Computed values

1. SrAgScS3 (P21/m): r²SCAN vibrational entropy S_vib at T = 50 K 25.2 J/(mol K), vibrational entropy S_vib at T = 100 K 70.2 J/(mol K), vibrational entropy S_vib at T = 200 K 147.6 J/(mol K), vibrational entropy S_vib at T = 298 K 201.0 J/(mol K), vibrational entropy S_vib at T = 600 K 301.8 J/(mol K), vibrational entropy S_vib at T = 1000 K 377.4 J/(mol K)
2. spinel MnSc2Se4: r²SCAN vibrational entropy S_vib at T = 50 K 26.6 J/(mol K), vibrational entropy S_vib at T = 100 K 84.7 J/(mol K), vibrational entropy S_vib at T = 200 K 179.9 J/(mol K), vibrational entropy S_vib at T = 298 K 244.3 J/(mol K), vibrational entropy S_vib at T = 600 K 362.6 J/(mol K), vibrational entropy S_vib at T = 1000 K 450.8 J/(mol K)
3. TiV2MoO6 (R3): r²SCAN+U vibrational entropy S_vib at T = 50 K 5 J/(mol K), vibrational entropy S_vib at T = 100 K 29 J/(mol K), vibrational entropy S_vib at T = 200 K 101 J/(mol K), vibrational entropy S_vib at T = 298 K 168 J/(mol K), vibrational entropy S_vib at T = 600 K 318 J/(mol K), vibrational entropy S_vib at T = 1000 K 440 J/(mol K)
4. CsGd2Ag3Se5 (Cmcm): r²SCAN+rVV10 vibrational entropy S_vib at T = 50 K 89 J/(mol K), vibrational entropy S_vib at T = 100 K 216 J/(mol K), vibrational entropy S_vib at T = 200 K 384 J/(mol K), vibrational entropy S_vib at T = 298 K 488 J/(mol K), vibrational entropy S_vib at T = 600 K 678 J/(mol K), vibrational entropy S_vib at T = 1000 K 817 J/(mol K)
5. MgZn2O3 (Imm2, #44): r²SCAN vibrational entropy S_vib at T = 50 K 7.2 J/(mol K), vibrational entropy S_vib at T = 100 K 28.8 J/(mol K), vibrational entropy S_vib at T = 200 K 75.6 J/(mol K), vibrational entropy S_vib at T = 298 K 117.0 J/(mol K), vibrational entropy S_vib at T = 600 K 207.6 J/(mol K), vibrational entropy S_vib at T = 1000 K 280.8 J/(mol K)
6. Cs2ZnH4 (Pnma, #62): r²SCAN vibrational entropy S_vib at T = 50 K 44.1 J/(mol K), vibrational entropy S_vib at T = 100 K 88.2 J/(mol K), vibrational entropy S_vib at T = 200 K 146.3 J/(mol K), vibrational entropy S_vib at T = 298 K 187.6 J/(mol K), vibrational entropy S_vib at T = 600 K 277.9 J/(mol K), vibrational entropy S_vib at T = 1000 K 356.3 J/(mol K)
7. AgFe3(SO4)2(OH)6 (R-3m, #166): r²SCAN+U vibrational entropy S_vib at T = 50 K 42 J/(mol K), vibrational entropy S_vib at T = 100 K 120 J/(mol K), vibrational entropy S_vib at T = 200 K 278 J/(mol K), vibrational entropy S_vib at T = 298 K 413 J/(mol K), vibrational entropy S_vib at T = 600 K 736 J/(mol K), vibrational entropy S_vib at T = 1000 K 1017 J/(mol K)
8. RbPbI3 (Pnma): r²SCAN+rVV10 vibrational entropy S_vib at T = 50 K 81.0 J/(mol K), vibrational entropy S_vib at T = 100 K 155.5 J/(mol K), vibrational entropy S_vib at T = 200 K 238.5 J/(mol K), vibrational entropy S_vib at T = 298 K 287.5 J/(mol K), vibrational entropy S_vib at T = 600 K 374.5 J/(mol K), vibrational entropy S_vib at T = 1000 K 438.0 J/(mol K)
9. Ba2YNbO6 (I4/m, #87): r²SCAN vibrational entropy S_vib at T = 50 K 25 J/(mol K), vibrational entropy S_vib at T = 100 K 81 J/(mol K), vibrational entropy S_vib at T = 200 K 182 J/(mol K), vibrational entropy S_vib at T = 298 K 259 J/(mol K), vibrational entropy S_vib at T = 600 K 417 J/(mol K), vibrational entropy S_vib at T = 1000 K 540 J/(mol K)
10. Zr6Pd7Al16 (Fm-3m, #225): r²SCAN vibrational entropy S_vib at T = 50 K 52 J/(mol K), vibrational entropy S_vib at T = 100 K 215 J/(mol K), vibrational entropy S_vib at T = 200 K 542 J/(mol K), vibrational entropy S_vib at T = 298 K 792 J/(mol K), vibrational entropy S_vib at T = 600 K 1267 J/(mol K), vibrational entropy S_vib at T = 1000 K 1630 J/(mol K)
11. Ba4TeSe3 (Pmmm): r²SCAN+rVV10 vibrational entropy S_vib at T = 50 K 67.2 J/(mol K), vibrational entropy S_vib at T = 100 K 168.8 J/(mol K), vibrational entropy S_vib at T = 200 K 296.0 J/(mol K), vibrational entropy S_vib at T = 298 K 372.8 J/(mol K), vibrational entropy S_vib at T = 600 K 511.2 J/(mol K), vibrational entropy S_vib at T = 1000 K 612.8 J/(mol K)
12. RbBrO4 (Pnma, #62): r²SCAN vibrational entropy S_vib at T = 50 K 37.8 J/(mol K), vibrational entropy S_vib at T = 100 K 81.0 J/(mol K), vibrational entropy S_vib at T = 200 K 140.4 J/(mol K), vibrational entropy S_vib at T = 298 K 182.4 J/(mol K), vibrational entropy S_vib at T = 600 K 271.2 J/(mol K), vibrational entropy S_vib at T = 1000 K 343.2 J/(mol K)
13. La3CoGaS7 (P63, #173): r²SCAN vibrational entropy S_vib at T = 50 K 42 J/(mol K), vibrational entropy S_vib at T = 100 K 130 J/(mol K), vibrational entropy S_vib at T = 200 K 281 J/(mol K), vibrational entropy S_vib at T = 298 K 386 J/(mol K), vibrational entropy S_vib at T = 600 K 587 J/(mol K), vibrational entropy S_vib at T = 1000 K 738 J/(mol K)
14. In3(PO4)2 (I-43d, #220): r²SCAN vibrational entropy S_vib at T = 50 K 40 J/(mol K), vibrational entropy S_vib at T = 100 K 100 J/(mol K), vibrational entropy S_vib at T = 200 K 203 J/(mol K), vibrational entropy S_vib at T = 298 K 285 J/(mol K), vibrational entropy S_vib at T = 600 K 465 J/(mol K), vibrational entropy S_vib at T = 1000 K 618 J/(mol K)
15. MnWO4 (P2/c, #13): r²SCAN+U vibrational entropy S_vib at T = 50 K 7.8 J/(mol K), vibrational entropy S_vib at T = 100 K 28.8 J/(mol K), vibrational entropy S_vib at T = 200 K 76.2 J/(mol K), vibrational entropy S_vib at T = 298 K 116.4 J/(mol K), vibrational entropy S_vib at T = 600 K 204.6 J/(mol K), vibrational entropy S_vib at T = 1000 K 277.2 J/(mol K); vs expt.: standard entropy 132.5 J/(mol K) (298.15 K, evaluated compilation)
16. AgZn3(CO3)4 (C2, #5): r²SCAN vibrational entropy S_vib at T = 50 K 24 J/(mol K), vibrational entropy S_vib at T = 100 K 98 J/(mol K), vibrational entropy S_vib at T = 200 K 244 J/(mol K), vibrational entropy S_vib at T = 298 K 358 J/(mol K), vibrational entropy S_vib at T = 600 K 616 J/(mol K), vibrational entropy S_vib at T = 1000 K 842 J/(mol K)
17. spinel MnIn2O4: r²SCAN+U vibrational entropy S_vib at T = 50 K 9.8 J/(mol K), vibrational entropy S_vib at T = 100 K 35.7 J/(mol K), vibrational entropy S_vib at T = 200 K 95.2 J/(mol K), vibrational entropy S_vib at T = 298 K 146.3 J/(mol K), vibrational entropy S_vib at T = 600 K 254.8 J/(mol K), vibrational entropy S_vib at T = 1000 K 340.9 J/(mol K)
18. Cu3PSe4 (Pmn21): r²SCAN vibrational entropy S_vib at T = 50 K 38.4 J/(mol K), vibrational entropy S_vib at T = 100 K 106.4 J/(mol K), vibrational entropy S_vib at T = 200 K 213.6 J/(mol K), vibrational entropy S_vib at T = 298 K 285.6 J/(mol K), vibrational entropy S_vib at T = 600 K 420.8 J/(mol K), vibrational entropy S_vib at T = 1000 K 521.6 J/(mol K)
19. YPtGa (Pnma, #62): r²SCAN vibrational entropy S_vib at T = 50 K 15.9 J/(mol K), vibrational entropy S_vib at T = 100 K 46.2 J/(mol K), vibrational entropy S_vib at T = 200 K 90.6 J/(mol K), vibrational entropy S_vib at T = 298 K 118.8 J/(mol K), vibrational entropy S_vib at T = 600 K 170.1 J/(mol K), vibrational entropy S_vib at T = 1000 K 208.2 J/(mol K)
20. InAlS2 (C2/m): r²SCAN+rVV10 vibrational entropy S_vib at T = 50 K 25.6 J/(mol K), vibrational entropy S_vib at T = 100 K 56.0 J/(mol K), vibrational entropy S_vib at T = 200 K 102.8 J/(mol K), vibrational entropy S_vib at T = 298 K 136.4 J/(mol K), vibrational entropy S_vib at T = 600 K 201.6 J/(mol K), vibrational entropy S_vib at T = 1000 K 251.6 J/(mol K)
21. SrSc2O4 (Fd-3m, #227): r²SCAN vibrational entropy S_vib at T = 50 K 7.0 J/(mol K), vibrational entropy S_vib at T = 100 K 29.4 J/(mol K), vibrational entropy S_vib at T = 200 K 86.8 J/(mol K), vibrational entropy S_vib at T = 298 K 137.2 J/(mol K), vibrational entropy S_vib at T = 600 K 244.3 J/(mol K), vibrational entropy S_vib at T = 1000 K 330.4 J/(mol K)
22. NaSbCl2F4 (P42/m, #84): r²SCAN vibrational entropy S_vib at T = 50 K 47.2 J/(mol K), vibrational entropy S_vib at T = 100 K 100.8 J/(mol K), vibrational entropy S_vib at T = 200 K 188.8 J/(mol K), vibrational entropy S_vib at T = 298 K 253.6 J/(mol K), vibrational entropy S_vib at T = 600 K 381.6 J/(mol K), vibrational entropy S_vib at T = 1000 K 480.8 J/(mol K)
23. ZrS2 (P63mc, #186): r²SCAN+rVV10 vibrational entropy S_vib at T = 50 K 7.2 J/(mol K), vibrational entropy S_vib at T = 100 K 24.0 J/(mol K), vibrational entropy S_vib at T = 200 K 57.9 J/(mol K), vibrational entropy S_vib at T = 298 K 83.4 J/(mol K), vibrational entropy S_vib at T = 600 K 132.9 J/(mol K), vibrational entropy S_vib at T = 1000 K 170.4 J/(mol K); vs expt.: ZrS2 (P-3m1): standard entropy 18.7 cal/(mol K) (298 K)
24. KScH2As2O8 (C2/c, #15): r²SCAN vibrational entropy S_vib at T = 50 K 28 J/(mol K), vibrational entropy S_vib at T = 100 K 81 J/(mol K), vibrational entropy S_vib at T = 200 K 183 J/(mol K), vibrational entropy S_vib at T = 298 K 267 J/(mol K), vibrational entropy S_vib at T = 600 K 454 J/(mol K), vibrational entropy S_vib at T = 1000 K 612 J/(mol K)
25. Ga2AlSb3 (I-4m2, #119): r²SCAN+rVV10 vibrational entropy S_vib at T = 50 K 34.2 J/(mol K), vibrational entropy S_vib at T = 100 K 84.6 J/(mol K), vibrational entropy S_vib at T = 200 K 164.4 J/(mol K), vibrational entropy S_vib at T = 298 K 218.4 J/(mol K), vibrational entropy S_vib at T = 600 K 319.2 J/(mol K), vibrational entropy S_vib at T = 1000 K 394.8 J/(mol K)
26. LiBa2B5O10 (P21/m, #11): r²SCAN vibrational entropy S_vib at T = 50 K 25 J/(mol K), vibrational entropy S_vib at T = 100 K 79 J/(mol K), vibrational entropy S_vib at T = 200 K 182 J/(mol K), vibrational entropy S_vib at T = 298 K 272 J/(mol K), vibrational entropy S_vib at T = 600 K 493 J/(mol K), vibrational entropy S_vib at T = 1000 K 695 J/(mol K)
27. Ba2MgBiAs (Cmc21, #36): r²SCAN+rVV10 vibrational entropy S_vib at T = 50 K 40.0 J/(mol K), vibrational entropy S_vib at T = 100 K 97.0 J/(mol K), vibrational entropy S_vib at T = 200 K 173.0 J/(mol K), vibrational entropy S_vib at T = 298 K 220.5 J/(mol K), vibrational entropy S_vib at T = 600 K 306.5 J/(mol K), vibrational entropy S_vib at T = 1000 K 369.5 J/(mol K)
28. Y2In2SeS3 (P3m1, #156): r²SCAN+rVV10 vibrational entropy S_vib at T = 50 K 62.4 J/(mol K), vibrational entropy S_vib at T = 100 K 137.6 J/(mol K), vibrational entropy S_vib at T = 200 K 250.4 J/(mol K), vibrational entropy S_vib at T = 298 K 324.0 J/(mol K), vibrational entropy S_vib at T = 600 K 460.0 J/(mol K), vibrational entropy S_vib at T = 1000 K 560.8 J/(mol K)
29. La4MnOSe6 (P63mc, #186): r²SCAN vibrational entropy S_vib at T = 50 K 71 J/(mol K), vibrational entropy S_vib at T = 100 K 190 J/(mol K), vibrational entropy S_vib at T = 200 K 362 J/(mol K), vibrational entropy S_vib at T = 298 K 474 J/(mol K), vibrational entropy S_vib at T = 600 K 678 J/(mol K), vibrational entropy S_vib at T = 1000 K 830 J/(mol K)
30. Ba3MnUS6 (R-3c, #167): r²SCAN+rVV10 vibrational entropy S_vib at T = 50 K 46 J/(mol K), vibrational entropy S_vib at T = 100 K 139 J/(mol K), vibrational entropy S_vib at T = 200 K 287 J/(mol K), vibrational entropy S_vib at T = 298 K 388 J/(mol K), vibrational entropy S_vib at T = 600 K 573 J/(mol K), vibrational entropy S_vib at T = 1000 K 713 J/(mol K)
31. Ba2MgS3 (Pnma, #62): r²SCAN+rVV10 vibrational entropy S_vib at T = 50 K 23.4 J/(mol K), vibrational entropy S_vib at T = 100 K 70.2 J/(mol K), vibrational entropy S_vib at T = 200 K 148.2 J/(mol K), vibrational entropy S_vib at T = 298 K 201.6 J/(mol K), vibrational entropy S_vib at T = 600 K 302.4 J/(mol K), vibrational entropy S_vib at T = 1000 K 378.0 J/(mol K)
32. ordered Mg0.75Hg0.25O (Pmn21, #31): r²SCAN vibrational entropy S_vib at T = 50 K 4.4 J/(mol K), vibrational entropy S_vib at T = 100 K 11.4 J/(mol K), vibrational entropy S_vib at T = 200 K 26.4 J/(mol K), vibrational entropy S_vib at T = 298 K 40.0 J/(mol K), vibrational entropy S_vib at T = 600 K 70.2 J/(mol K), vibrational entropy S_vib at T = 1000 K 94.6 J/(mol K)